We ran MS1 on YCoIn5 intermetallic [P4/mmm] and found that its cell volume per atom is 22 Å^3/atom. We ran DFT (PBEsol) on phi-In2Ag and found that its cell volume per atom is 22 Å^3/atom. Experiment gives In2Ag (I4/mcm) a volume of 22.17 Å³/atom (diffraction).